Calculated properties

r2SCAN+rVV10 run on orthorhombic TaNiTe5 in Cmcm, no. 63 finished: unscreened plasma energy of free electrons = 3.00 eV, least unscreened plasma energy over polarisations = 1.36 eV, lowest plasmon = 18.42 eV, sunlight absorbed by an opaque piece = 51 %, daylight through a 10 nm film = 37 %, width of hyperbolic range = 0.00 eV [expt.: plasma energy 2.6 eV (single crystal, along c, Drude-Lorentz fit to polarized infrared reflectance)]
DFT (r2SCAN) run on cubic HfTiNb2 in F-43m, no. 216 finished: unscreened plasma energy of free electrons = 5.79 eV, lowest plasmon = 9.95 eV, plasmonic quality −ε1/ε2 at 633 nm = 0.32, sunlight absorbed by an opaque piece = 37 %, daylight through a 10 nm film = 34 %, mean interband ε2 from 800 to 2500 nm = 38
DFT (r2SCAN) run on cubic MgHfRhPt in F-43m, no. 216 finished: unscreened plasma energy of free electrons = 6.07 eV, lowest plasmon = 12.28 eV, plasmonic quality −ε1/ε2 at 633 nm = 0.50, sunlight absorbed by an opaque piece = 39 %, daylight through a 10 nm film = 49 %, mean interband ε2 from 800 to 2500 nm = 23
DFT (r2SCAN) run on orthorhombic Mg3Rh3Ga in Cmmm, no. 65 finished: unscreened plasma energy of free electrons = 4.65 eV, least unscreened plasma energy over polarisations = 4.40 eV, lowest plasmon = 16.19 eV, plasmonic quality −ε1/ε2 at 633 nm = 0.16, sunlight absorbed by an opaque piece = 44 %, daylight through a 10 nm film = 31 %